Calculated properties

| crystal | symmetry | system | experiment | theory | remark | V/N [Å³ per atom] |
|---|---|---|---|---|---|---|
| LiLa2FeO6 | R-3 | uniaxial strain ∥ [0001]: -1.5% | - | LDA+U | not the ground state | 10.6 |
| RbMnAtO6 | P312 | - | - | r²SCAN | - | 16.6 |
| Zn8GaGe7N16 | P1 | - | - | r²SCAN | - | 11.4 |
| BaIn | Pm-3m | - | - | HSE | - | 39.0 |
| SnZnSe2 | I-42d | - | - | WC | - | 25.1 |
| ScPd2Ag | P4/mmm | - | - | r²SCAN | - | 16.2 |
| BaPb(CO3)2 | C2/c | - | - | r²SCAN | - | 15.0 |
| C15H6BrF4N | P-1 | - | - | r²SCAN+rVV10 | - | 11.1 |
| PbPd6Bi | Amm2 | - | - | GGA-PBEsol | - | 16.6 |
| Sr4GeO6 | R-3c | - | - | r²SCAN | - | 14.5 |
| MgZn2Se2Te | P3m1 | - | - | PET-OMAD-S (machine-learned potential) | - | 25.6 |
| Fe3GaSn2 | P6/mmm | - | - | r²SCAN | - | 17.1 |
| AlGaWO6 | P-31c | - | - | GGA-PBEsol | - | 9.9 |
| SnS | Amm2 | - | SnS (Pnma): volume 24.54 Å³/atom (diffraction) | r²SCAN+rVV10 | - | 25.6 |
| Rh4IrPt7 | P-3m1 | - | - | r²SCAN | - | 14.7 |
| SrMgCu2Zn | Imm2 | - | - | r²SCAN | - | 20.1 |
| RbAgCu2I4 | I222 | - | - | r²SCAN+rVV10 | - | 34.9 |
| TlSc4N3 | P63/mmc | - | - | r²SCAN | - | 14.2 |
| Sr3NdO4 | Pm-3m | - | - | r²SCAN | - | 16.7 |
| BaCdPuO5 | C2/c | - | - | r²SCAN | - | 17.6 |
| BeZnSeTe | P3m1 | at 0.5 GPa | - | r²SCAN | - | 22.5 |
| LaInSe2 | R3m | - | - | PET-OMAD-S (machine-learned potential) | - | 30.3 |
| Rb2Sc(IO3)6 | R-3 | - | - | r²SCAN | - | 16.5 |
| Ni2PtGe | I4/mcm | - | - | r²SCAN | - | 12.6 |
| Sn2SeS | R3m | - | - | r²SCAN+rVV10 | - | 27.9 |
| MgAu2Al | Fm-3m | - | - | r²SCAN | - | 16.7 |
| Zr5InSb3 | P63/mcm | - | - | r²SCAN | - | 22.0 |
| GeSb2O7 | C2/c | - | - | r²SCAN+rVV10 | - | 10.8 |
| Ni3Sb | I4/mmm | - | Ni3Sb (Pmmn): volume 13.02 Å³/atom (diffraction) | HISS | doubtful: it relaxed to a cell whose proportions differ from the given one's by over 8% | 12.3 |
| Rb3Li2PdF9 | P-3m1 | - | - | r²SCAN | - | 15.0 |
| Ag2ZnSnS4 | I-42m | - | - | CAM-B3LYP | - | 23.6 |
| Sc2PbTiO6 | R3 | - | - | SevenNet-0 (machine-learned potential) | - | 12.8 |